First-principles data

compound, symmetry, method, remark, result, experiment
titania(B), "C2/m, #12", r²SCAN, -, density 3.72 g/cm³; cohesive energy 6.78 eV/atom, "density 3.73 g/cm³ (TiO2(B), monoclinic); TiO2 (phase not stated): cohesive energy 6.47 eV per atom"
Lu(SeO3)F, P21/c, r2SCAN+rVV10, -, density 7.00 g/cm³; energy above competing phases -5 meV/atom; cohesive energy 5.38 eV/atom, -
orthorhombic Sr3AsN, "Pnma, #62", GGA-PBE, -, volume 26.8 Å³/atom, -
orthorhombic CsLa2CuS4, "Cmcm, #63", an optimally tuned hybrid with spin-orbit coupling, -, calculated band gap 2.57 eV, -
cubic Sn2Ge, "Fm-3m, #225", GGA-PBEsol, without LO-TO splitting, highest zone-center phonon 125 cm-1, -
tetragonal gallium niobate (GaNbO4), "P-421m, #113", r²SCAN, -, formation energy -2.52 eV/atom, -
perovskite KMgF3, Pm-3m, r²SCAN, -, calculated band gap 8.34 eV, -
LaCuSn3, I4mm, GGA-PBEsol, -, logarithmic mean energy of the phonons that couple 4.6 meV; London penetration depth without defects 52 nm; coherence length without defects 215 nm; spread of the superconducting gap over the Fermi surface 36 %; product of λ and the phonons' mean square energy 56 meV², -
tetragonal HfCd, "P4/nmm, #129", GGA-PBEsol, -, phonon-limited resistivity at 300 K along the best direction 20.62 μΩ cm; ratio of the highest to the lowest resistivity by direction 1.37; phonon-limited resistivity at 77 K by Ziman's formula 4.47 μΩ cm; rise of the phonon-limited resistivity with temperature at 300 K 0.35 % per K; Drude lifetime of the electrons at 300 K 9.7 fs; plasma energy in PBEsol 4.73 eV, -
trigonal MgInSbTe, "P3m1, #156", r2SCAN+rVV10, -, magnetic moment 0.00 μB/atom, -
antifluorite cuprous selenide, -, HSE, -, calculated band gap 0.00 eV, "band gap 1.4 eV (cubic, indirect)"
hexagonal indium(III) nitride (InN), "P63/mmc, #194", LAK, -, volume 13.4 Å³/atom, InN (P63mc): volume 15.39 Å³/atom (diffraction)
orthorhombic aluminum monoselenide (AlSe), "Pnnm, #58", "r2SCAN, with polar phonons by Feynman's polaron", -, mass of the holes' large polaron 1.081 mₑ, -
tetragonal LiSrN, "P42/mmc, #131", the Bethe-Salpeter equation (on r2SCAN's bands), -, binding energy of the lowest singlet exciton by the Bethe-Salpeter equation 0.129 eV; separation of the lowest singlet from the first that isn't dark 0.000 meV, -
rhombohedral Ba2PbWO6, "R-3, #148", HSE, -, formation energy -2.33 eV/atom, -
orthorhombic BiZn2O2(PO4), "Pnma, #62", r²SCAN, -, formation energy -1.90 eV/atom, -